According to r2SCAN, ScMg6Ag in P4/mmm has a convex hull distance ΔE_hull of 39 meV/atom, an atomization energy per atom of 2.19 eV per atom, a density of states at the Fermi energy of 0.41 per eV per atom, a bare electronic specific heat coefficient γ of 7.68 mJ/(mol K²) and a theoretical density of 2.92 g/cm3.

At the r²SCAN+rVV10 level, CaAg2BiSb in P4/nmm shows a convex hull distance ΔE_hull of 122 meV/atom, an atomization energy per atom of 3.14 eV per atom, a density of states at the Fermi energy of 0.21 per eV per atom, a bare electronic specific heat coefficient γ of 2.50 mJ/(mol K²), a theoretical density of 7.51 g/cm3 and a formation energy per atom including spin-orbit coupling of -0.346 eV per atom.

At the PBEsol level, ordered MgSe₀.₅Te₀.₅ in P3m1, #156 shows a lowest zone-center optical phonon frequency (negative if imaginary) of 45.36 cm^-1, a direction-averaged CLTE at 300 K of 4.212 ppm/K, a basal-plane linear expansion coefficient α⊥ at 300 K of 6.403 ppm/K, an αc at 300 K of -0.170 ppm/K, a Grüneisen coefficient at a temperature of 300 K of 0.395 and an isobaric heat capacity Cp at T = 300 K of 46.64 J/(mol K).

According to r2SCAN, Ba₄InSbO₈ in Cmmm, #65 has a lattice vibrational entropy at 50 K of 36 J/(mol K), a lattice vibrational entropy at 100 K of 120 J/(mol K), a lattice vibrational entropy at 200 K of 267 J/(mol K), a lattice vibrational entropy at 298 K of 378 J/(mol K), a lattice vibrational entropy at 600 K of 601 J/(mol K) and a lattice vibrational entropy at 1000 K of 773 J/(mol K).

According to r2SCAN, CaPd2In4 in Pnma has a convex hull distance ΔE_hull of 28 meV/atom, an atomization energy per atom of 3.43 eV per atom, a density of states at the Fermi energy of 0.40 per eV per atom, a bare electronic specific heat coefficient γ of 6.65 mJ/(mol K²) and a theoretical density of 7.78 g/cm3.

As measured, TiSi2 (Fddd) has a Sommerfeld coefficient of 3.36 mJ/(mol K²) (from 1.6 to 22 K, from the heat capacity, on a single crystal). According to PBEsol+DMFT, C54 titanium disilicide (TiSi2) in Fddd, #70 has an electronic specific heat coefficient Cel/T of 2.907 mJ/(mol K²).

At the r2SCAN level, TiRhAs in Pnma, #62 shows a convex hull distance ΔE_hull of 53 meV/atom, an atomization energy per atom of 5.29 eV per atom, a density of states at the Fermi energy of 0.14 per eV per atom, a bare electronic specific heat coefficient γ of 0.96 mJ/(mol K²) and a theoretical density of 8.36 g/cm3.

According to PBEsol, LaCN2F in Cmcm has a lowest zone-center optical phonon frequency (negative if imaginary) of 94.96 cm^-1, a direction-averaged CLTE at 300 K of 13.42 ppm/K, a Grüneisen coefficient at a temperature of 300 K of 1.790, an isobaric heat capacity Cp at T = 300 K of 93.65 J/(mol K) and an entropy at 298.15 K of 105.60 J/(mol K).

At the r²SCAN+rVV10 level, amorphous Hf64Al18Zr18 oxide (remark: a learned potential made the glass) shows a phonon entropy at 300 K of 2.27 k_B per atom and an E_ZPE of 71.3 meV/atom.

According to r²SCAN, harmonic, Y₃InN in Pm-3m, #221 has a first phonon band gap edge ratio from r2SCAN (upper/lower, 1 when there is no gap) of 1.43, a DFT-r2SCAN zero point energy of 35.0 meV/atom and an entropy of lattice vibrations at 298 K at the r2SCAN level of 162.5 J/(mol K).

According to r²SCAN+rVV10, Sc5Te6 in C2/m has a convex hull distance ΔE_hull of 29 meV/atom, an atomization energy per atom of 4.70 eV per atom, a density of states at the Fermi energy of 0.58 per eV per atom, a bare electronic specific heat coefficient γ of 15.1 mJ/(mol K²), a theoretical density of 5.57 g/cm3 and a formation energy per atom including spin-orbit coupling of -1.405 eV per atom.

According to r2SCAN, Sr₆MgRu₂O₁₂ in C2/m, #12 has a heat capacity at 50 K and constant volume of 82 J/(mol K), a heat capacity at 100 K and constant volume of 208 J/(mol K), a heat capacity at 200 K and constant volume of 359 J/(mol K), a heat capacity at 298 K and constant volume of 428 J/(mol K), a heat capacity at 600 K and constant volume of 494 J/(mol K) and a heat capacity at 1000 K and constant volume of 512 J/(mol K).

According to PBEsol+DMFT, Co6Ge2Si in P-62m has an electronic specific heat coefficient Cel/T of 74.772 mJ/(mol K²).

At the r2SCAN level, Ca₂ScIrO₆ in P2₁/c, #14 shows a convex hull distance ΔE_hull of 0.0 meV/atom, an atomization energy per atom of 5.87 eV per atom, a density of states at the Fermi energy of 0.32 per eV per atom, a bare electronic specific heat coefficient γ of 7.5 mJ/(mol K²), a theoretical density of 5.78 g/cm3 and a formation energy per atom including spin-orbit coupling of -2.653 eV per atom.

At the r2SCAN level, Sr₃Ag₇Zn₂ in R-3m, #166 shows a convex hull distance ΔE_hull of 44 meV/atom, an atomization energy per atom of 2.58 eV per atom, a density of states at the Fermi energy of 0.54 per eV per atom, a bare electronic specific heat coefficient γ of 15.2 mJ/(mol K²) and a theoretical density of 7.19 g/cm3.

At the r2SCAN level, Ta₂NiAl₃ in R-3m, #166 shows a convex hull distance ΔE_hull of 11 meV/atom, an atomization energy per atom of 5.74 eV per atom, a density of states at the Fermi energy of 0.47 per eV per atom, a bare electronic specific heat coefficient γ of 6.60 mJ/(mol K²), a theoretical density of 9.50 g/cm3 and a formation energy per atom including spin-orbit coupling of -0.522 eV per atom.